Calculated properties

rhombohedral Pb3Sb2Te6 in R-3m, #166 by HSE06 -> calculated minimum direct band gap 0.71 eV
cubic RuNbSi in F-43m, #216 by MACE-MPA-0 (machine-learned potential) -> ΔH_f -0.42 eV/atom
Sr3Ir4Sb4 in I-43m by PBE -> crystallographic density D_x 9.14 g cm⁻³, formation energy with respect to competing phases 126 meV per atom, E_coh 4.55 eV/atom, N(E_F) 1.16 per eV per atom
cubic ScLa3N in Pm-3m, #221 by PBEsol -> ΔH_f -0.53 eV/atom
orthorhombic KSiN2H in Cmce, #64 by HSE06 -> calculated minimum direct band gap 4.19 eV
antifluorite rubidium sulfide in Fm-3m, #225, under 6 GPa by LDA -> calculated energy gap 2.26 eV
trigonal Cr5Fe3S12 in P3, #143 by r2SCAN -> maximum magnetic moment on an individual atom 3.60 μB, saturation magnetization 0.13 T, FM stabilisation energy against the most favourable competing order -94 meV per magnetic atom
chalcopyrite In0.5Ga0.5P in I-42d, #122 by r2SCAN, of the electrons alone, at long wavelengths -> optical anisotropy Δn 0.022, refraction index 3.090
hexagonal Al3AuNi2Zr3 in P-62m, #189 by r2SCAN -> ΔH_f -0.64 eV/atom
orthorhombic CoFeAs in Pnma, #62 by r2SCAN -> ΔH_f -0.03 eV/atom
monoclinic ordered W0.5Mo0.5Si2(100) slab in C2/m, #12, 11.7 Å slab by PBEsol -> specific surface energy 2.72 J m⁻²
γ-SeO2 in Pmc21 by r2SCAN+rVV10 -> crystallographic density D_x 4.42 g cm⁻³, formation energy with respect to competing phases 5 meV per atom, E_coh 3.55 eV/atom; vs measured: SeO2 (downeyite, P42/mbc): density = 4.161 g/cm³ (X-ray)
BaAgP3O9 in P-6c2 by r2SCAN+rVV10 -> net spin moment 0.00 μB/atom
trigonal MoBS3 in P-3m1, #164 by DD-r2SCANH with spin-orbit coupling -> calculated energy gap 1.84 eV
WS2 in P63/mmc, sheet, 1 layer by PBE+D3(BJ) -> energy of cleavage 0.56 J m⁻²
tetragonal VNaN2 in P4/nmm, #129 by r2SCAN -> crystallographic density D_x 3.35 g cm⁻³, formation energy with respect to competing phases 11 meV per atom, E_coh 4.73 eV/atom
Cs2RbTlF6 in Fm-3m by HSE06 -> calculated minimum direct band gap 6.12 eV
monoclinic TaHfO3N in P21, #4 by HSE06 -> net spin moment 0.00 μB/atom
orthorhombic tetraarsenic triselenide in Pnma, #62 by r2SCAN+D4 -> cell volume per atom 29.9 Å³/atom
cubic In2Pt in Fm-3m, #225 by r2SCAN -> crystallographic density D_x 10.74 g cm⁻³, formation energy with respect to competing phases -50 meV per atom, E_coh 4.10 eV/atom, N(E_F) 0.37 per eV per atom; vs measured: density = 10.94 g/cm³ (damiaoite, given as specific gravity)
hexagonal Os3Mn in P63/mmc, #194 by r2SCAN -> net spin moment 0.00 μB/atom
monoclinic AlNi2NaO6 in Cm, #8, spin-paired calculation by r2SCAN+rVV10 -> bulk modulus 95 GPa
rhombohedral FeTiH4 in R-3m, #166 by r2SCAN -> maximum magnetic moment on an individual atom 2.42 μB, saturation magnetization 0.00 T, modulus of the electron spin polarization P(E_F) 0.0 %, FM stabilisation energy against the most favourable competing order -73 meV per magnetic atom
ZnBe2Cl6 in Fdd2 by PBE -> cell volume per atom 27.2 Å³/atom
tetragonal cadmium diarsenide in I4122, #98, under 0.5 GPa by PBE -> cell volume per atom 26.2 Å³/atom
rhombohedral Cu3RbCs2P2 in R-3m, #166 by r2SCAN -> crystallographic density D_x 4.43 g cm⁻³, formation energy with respect to competing phases 31 meV per atom, E_coh 2.93 eV/atom
w-BN in P63mc, +3% shear strain between [1-100] and [0001] by PBEsol -> calculated smallest valence-to-conduction band gap at the same k-point 8.208 eV; vs measured: BN (hexagonal (layered), P63/mmc): smallest direct gap = 6.42 eV (film, 300 K, photocurrent excitation spectroscopy)
Ge5SiAsP5 in Cm, sheet, 3 layers by PBE+D3(BJ) -> energy of cleavage 0.52 J m⁻²
tetragonal NaCsO in P4/nmm, #129 by r2SCAN -> crystallographic density D_x 4.45 g cm⁻³, formation energy with respect to competing phases 12 meV per atom, E_coh 2.76 eV/atom
trigonal Sn3Pt6Mg5Y in P31m, #157 by PBE -> cell volume per atom 20.1 Å³/atom
tetragonal Co4NaCsAs4 in P4/mmm, #123 by PBEsol -> net spin moment 0.00 μB/atom
orthorhombic HAlO2 in Pmn21, #31, biaxial ε_∥ = +1.5%, (001) plane by PBEsol -> maximum first-shell Al–neighbour separation r_max 2.006 Å, out-of-plane strain ε_⊥ for the (001) orientation -0.592 %